{"formula": "Re2NiRu", "sg": "Cmcm", "xc": "r2SCAN meta-GGA", "bulk modulus [GPa]": 349}
{"formula": "NaNSiO", "sg": "R3m", "xc": "DFT (PBEsol)", "volume [Å³ per atom]": 16.2}
{"formula": "CeRhGe3", "sg": "I4mm", "xc": "r2SCAN meta-GGA", "crystallographic density D_x [g/cm^3]": 7.85, "ΔE vs. competing phases [meV atom⁻¹]": -40, "cohesive energy per atom [eV per atom]": 4.97, "D(E_F) [per eV per atom]": 0.33}
{"formula": "CaTiO3 (calcium titanium oxide)", "sg": "Imma", "xc": "r2SCAN meta-GGA", "remark": "doubtful", "hole effective mass (harmonic mean over directions) [m₀]": 1.893}
{"formula": "hcp yttrium", "sg": "P6_3/mmc", "case": "+1.5% (0001) biaxial strain, out-of-plane dimension fixed", "xc": "PET-OMat-S (machine-learned potential)", "remark": "without LO-TO splitting", "highest phonon wavenumber at q = 0 (without LO–TO splitting) [cm-1]": 143}
{"formula": "Rb2Na4(O2)3", "sg": "P-6m2", "xc": "HSE06 hybrid DFT", "volume [Å³ per atom]": 15.5}
{"formula": "SrZnO2", "sg": "Pnma", "xc": "r2SCAN meta-GGA", "electron density-of-states effective mass [m₀]": 0.344, "minimum directional electron effective mass [m₀]": 0.31, "largest principal value of the conduction-band effective mass tensor [m₀]": 0.392, "splitting between the lowest and next conduction bands at the conduction band minimum [eV]": 1.68, "density of states effective mass of holes m_dh [m₀]": 7.079, "smallest principal effective mass of holes [m₀]": 0.841}
{"formula": "Ga2Se3 (digallium triselenide)", "sg": "C222_1", "xc": "an optimally tuned hybrid with spin-orbit coupling", "computed E_gap [eV]": 2.10, "experimental value": "Ga2Se3 (phase not stated): band gap = 2.0 eV"}
{"formula": "Zr2CI2", "sg": "P-3m1", "xc": "r2SCAN+rVV10", "computed E_gap [eV]": 0.00}
{"formula": "moissanite-6H (silicon carbide)", "case": "uniaxial [0001] strain of +3%", "xc": "GFN1-xTB (tight binding)", "CBM effective mass [m₀]": 0.63, "experimental value": "unstrained SiC (6H, P63mc): electron mass = 0.69 m_e"}
{"formula": "Ba(H2O2)2(O2)", "sg": "C2/c", "xc": "r2SCAN meta-GGA", "volume [Å³ per atom]": 9.5}
{"formula": "AgI3", "sg": "R-3m", "xc": "r2SCAN+rVV10", "ΔH_f [eV per atom]": -0.10}
{"formula": "LaRu3B2", "sg": "P6/mmm", "xc": "DFT (PBEsol)", "second-order elastic constant C33 [GPa]": 374.2, "second-order elastic constant C44 [GPa]": 102.7, "highest zone-center phonon frequency of the computed cell [cm-1]": 694.1, "Poisson's ratio (Voigt–Reuss–Hill average)": 0.303, "speed of sound (longitudinal, polycrystalline) [km s⁻¹]": 6.182, "S-wave velocity of the polycrystalline material [km s⁻¹]": 3.287}
{"formula": "YAlH6", "sg": "R-3m", "xc": "r2SCAN+rVV10", "volume [Å³ per atom]": 8.4}
{"formula": "ZnMnS2", "sg": "P3m1", "xc": "HSE06+D3", "computed E_gap [eV]": 3.36}
{"formula": "CaAgTeF", "sg": "P4/nmm", "xc": "PET-OMAD-S (machine-learned potential)", "volume [Å³ per atom]": 20.1}
{"formula": "Li3Pd2Bi2", "sg": "R3m", "case": "wavelength: 633, thickness: 10", "xc": "DFT (PBEsol)", "CIE 1976 colour parameter b*": 26, "chroma": 41, "fraction of incident solar radiation absorbed by a flat surface [%]": 33, "visible light transmittance of a 10 nm thick film [%]": 74, "bandwidth of hyperbolic dispersion [eV]": 0.00}
{"formula": "CsFe2F6", "sg": "Fd-3m", "xc": "r2SCAN meta-GGA", "maximum on-site magnetic moment [μ_B]": 3.77, "saturation magnetisation μ_0M_s [T]": 0.00, "magnitude of the spin polarisation of the Fermi-level density of states [%]": 0.0, "energy gain of the FM state over the most stable alternative spin configuration [meV per magnetic atom]": -54}
{"formula": "L21 HfNi2Sn", "xc": "DFT (PBEsol)", "crystallographic density D_x [g/cm^3]": 11.59, "average nearest-neighbor distance [Å]": 2.682, "lattice parameter a [Å]": 6.193, "mean bond length between the Hf site and its 8 nearest neighbours [Å]": 2.682, "experimental value": "density = 11.35 g/cm³ (AlCu2Mn type, powder, X-ray density), a = 6.237 Å (AlCu2Mn type, powder)"}
{"formula": "B2 PdCu", "case": "+3% isotropic strain within the (110) plane", "xc": "DFT (PBEsol)", "volume [Å³ per atom]": 13.4, "experimental value": "unstrained PdCu (Pm-3m): volume = 13.34 Å³/atom (diffraction)"}
{"formula": "Nb2Se3S", "sg": "P3m1", "xc": "optB86b-vdW", "ΔE vs. competing phases [meV atom⁻¹]": 15, "D(E_F) [per eV per atom]": 1.02}
{"formula": "CsRbO", "sg": "R-3m", "xc": "vdW-DF3-opt2", "exfoliation energy [meV Å⁻²]": 9.1}
{"formula": "BaAuPb3", "sg": "P4/nmm", "xc": "r2SCAN meta-GGA", "volume [Å³ per atom]": 32.1}
{"formula": "MnGa4O8", "sg": "C2/m", "xc": "r2SCAN+U", "remark": "the magnetic order is undecided", "net magnetization [μ_B/atom]": 0.23}
{"formula": "Bi3ThO4F5", "sg": "P2_1/m", "xc": "HSE06 hybrid DFT", "computed E_g (direct) [eV]": 4.70, "computed band gap including spin-orbit coupling [eV]": 4.18}
{"formula": "TiNbCo6", "sg": "P-6m2", "xc": "DFT (PBEsol)", "volume [Å³ per atom]": 11.3}
{"formula": "GaAl3As4", "sg": "P3m1", "xc": "DFT (PBEsol)", "frequency of the lowest Γ-point optical mode (negative values denote imaginary frequencies) [cm-1]": 52.92, "mean phonon thermal conductivity κ_ph at a temperature of 300 K [W/mK]": 36.50, "basal-plane (⊥ c) lattice thermal conductivity at room temperature [W/mK]": 40.14, "lattice contribution to the c-axis thermal conductivity at room temperature [W/mK]": 29.22, "lattice thermal conductivity (κ_xx + κ_yy + κ_zz)/3 at room temperature with one isotope per element [W/mK]": 36.77}
{"formula": "CsSnSe3", "sg": "P-1", "xc": "r2SCAN+rVV10", "ΔH_f [eV per atom]": -0.82}
{"formula": "LaAuBi2", "sg": "P4/nmm", "xc": "r2SCAN+rVV10", "majority-minus-minority spin polarisation of the current [%]": 0.0, "root-mean-square Fermi speed ⟨v_F²⟩^(1/2) [10⁵ m/s]": 7.63, "lowest Drude plasma frequency in any crystal direction [eV]": 2.72, "ρ_0λ [10⁻¹⁶ Ω m²]": 22.5, "best-axis resistivity scaling figure of merit ρ_0 × λ [10⁻¹⁶ Ω m²]": 18.6, "ρλ along the worst axis [10⁻¹⁶ Ω m²]": 38.5}
{"formula": "PtIr3", "sg": "P2/m", "xc": "LAK", "volume [Å³ per atom]": 15.4}
{"formula": "AuCd", "sg": "P6_3/mmc", "xc": "r2SCAN meta-GGA", "remark": "without LO-TO splitting", "highest phonon wavenumber at q = 0 (without LO–TO splitting) [cm-1]": 167}
{"formula": "LuSc3N4", "sg": "Pm-3m", "xc": "r2SCAN meta-GGA", "net magnetization [μ_B/atom]": 0.00}